First-principles data

Calculations on CaTaN2 (space group Pmmn) with r²SCAN yield a cell volume per atom of 12.0 Å^3/atom. Calculations on wurtzite indium(III) nitride (+3% (0001) biaxial strain) with GFN1-xTB (tight binding) yield a cell volume per atom of 18.0 Å^3/atom. Experimentally, unstrained InN (P63mc) has a volume of 15.39 Å³/atom (diffraction). Calculations on orthorhombic RuPtP (space group Pnma) with r²SCAN yield a cell volume per atom of 14.5 Å^3/atom. With r2SCAN+rVV10, we obtain for rhombohedral Li₂Mg₂PN (space group R3̄m) a cell volume per atom of 13.9 Å^3/atom. With r²SCAN, we obtain for cubic SrRhH₃ (space group Pm3̄m) a cell volume per atom of 10.6 Å^3/atom. Calculations on B2 YRh (space group Pm3̄m) with GGA-PBE yield a cell volume per atom of 20.3 Å^3/atom. Experiment gives it a volume of 19.77 Å³/atom (diffraction). With r2SCAN+rVV10, we obtain for Ruddlesden-Popper distrontium titanate a cell volume per atom of 13.5 Å^3/atom. Measurements on Sr2TiO4 (I4/mmm) find a volume of 13.58 Å³/atom (diffraction). Calculations on hexagonal ScAuGe (space group P6₃mc) with r²SCAN yield a cell volume per atom of 18.7 Å^3/atom. In experiments on it, the volume is 18.34 Å³/atom (diffraction). Calculations on cubic potassium tantalum oxide (space group Pm3̄m) (at 5 gigapascals) with PET-OMat-S (machine-learned potential) yield a cell volume per atom of 12.7 Å^3/atom. When KTaO3 (Pm-3m) at ambient pressure is measured, the volume is 12.69 Å³/atom (298 K, diffraction). Calculations on rhombohedral Mg₂Cd₂Zn₃O₇ (space group R3m) (+1.2% (0001) biaxial strain) with SevenNet-0 (machine-learned potential) yield a cell volume per atom of 13.8 Å^3/atom. Calculations on orthorhombic Ca₂BeP₂ (space group Ibam) with LAK yield a cell volume per atom of 20.2 Å^3/atom. Calculations on tetragonal Hf₂TaGe₂ (space group P4/mbm) with r²SCAN yield a cell volume per atom of 17.8 Å^3/atom. Calculations on monoclinic Sr₂ZnMoO₆ (space group P2₁/c) with r2SCAN+U yield a cell volume per atom of 12.4 Å^3/atom. In experiments on Sr2ZnMoO6 (I4/m), the volume is 12.46 Å³/atom (diffraction). Calculations on trigonal Hf₂TiS₆ (space group P3̄1m) with r2SCAN+rVV10 yield a cell volume per atom of 21.4 Å^3/atom. Calculations on Cu2WSe4 (space group I-42m) with r2SCAN+rVV10 yield a cell volume per atom of 23.5 Å^3/atom. With r2SCAN+U, we obtain for orthorhombic CaYMn₂O₆ (space group Pmn2₁) a cell volume per atom of 10.8 Å^3/atom.